When Sn2BiAs (R-3m) is calculated with r²SCAN+rVV10, the energy above the hull (EAH) is 80 meV/atom, the E_coh is 3.11 eV per atom, the DOS at the Fermi level is 0.45 per eV per atom, the Sommerfeld constant without mass enhancement is 4.20 mJ/(mol K²), the crystal density is 7.98 g/cm^3 and the ΔHf (incl. SOC) is 0.025 eV per atom.

When SrCu2Sb2 (P4/nmm) is measured, the Sommerfeld coefficient is 3.9 mJ/(mol K²) (below 3.5 K, by relaxation calorimetry, on a single crystal). When SrCu2Sb2 (P4/nmm) is calculated with DFT (r2SCAN), the energy above the hull (EAH) is 0.0 meV/atom, the E_coh is 3.44 eV per atom, the DOS at the Fermi level is 0.30 per eV per atom, the Sommerfeld constant without mass enhancement is 3.50 mJ/(mol K²), the crystal density is 6.79 g/cm^3 and the ΔHf (incl. SOC) is -0.501 eV per atom.

We ran DFT (r2SCAN) on Nb2Ru3Pd3 (Pmmm) and found that its energy above the hull (EAH) is 53 meV/atom, its E_coh is 5.77 eV per atom, its DOS at the Fermi level is 0.67 per eV per atom, its Sommerfeld constant without mass enhancement is 12.72 mJ/(mol K²) and its crystal density is 11.34 g/cm^3.

We ran DFT (r2SCAN) on the Nb-Ir compound Nb5Ir (#65) and found that its energy above the hull (EAH) is 27 meV/atom, its E_coh is 6.85 eV per atom, its DOS at the Fermi level is 0.53 per eV per atom, its Sommerfeld constant without mass enhancement is 7.56 mJ/(mol K²), its crystal density is 10.57 g/cm^3 and its ΔHf (incl. SOC) is -0.305 eV per atom.

When Fe4Pd4Pt (I4/mmm) is calculated with DFT (r2SCAN), the energy above the hull (EAH) is 65 meV/atom, the E_coh is 4.65 eV per atom, the DOS at the Fermi level is 0.77 per eV per atom, the Sommerfeld constant without mass enhancement is 16.38 mJ/(mol K²), the crystal density is 11.17 g/cm^3 and the ΔHf (incl. SOC) is -0.122 eV per atom.

When La2Ir4GaP3 (lanthanum iridium gallium phosphide) (#115) is calculated with DFT (r2SCAN), the energy above the hull (EAH) is 58 meV/atom, the E_coh is 5.96 eV per atom, the DOS at the Fermi level is 0.55 per eV per atom, the Sommerfeld constant without mass enhancement is 12.9 mJ/(mol K²), the crystal density is 11.62 g/cm^3 and the ΔHf (incl. SOC) is -1.017 eV per atom.

We ran r²SCAN+rVV10 on La2CuSe (lanthanum copper selenide) (#63) and found that its energy above the hull (EAH) is 64 meV/atom, its E_coh is 4.97 eV per atom, its DOS at the Fermi level is 0.86 per eV per atom, its Sommerfeld constant without mass enhancement is 8.08 mJ/(mol K²) and its crystal density is 6.46 g/cm^3.

When Ta2Nb3O12 (tantalum niobium oxide) (#60) is calculated with DFT (r2SCAN), the energy above the hull (EAH) is 98 meV/atom, the E_coh is 6.94 eV per atom, the DOS at the Fermi level is 0.32 per eV per atom, the Sommerfeld constant without mass enhancement is 12.6 mJ/(mol K²), the crystal density is 4.46 g/cm^3 and the ΔHf (incl. SOC) is -2.860 eV per atom.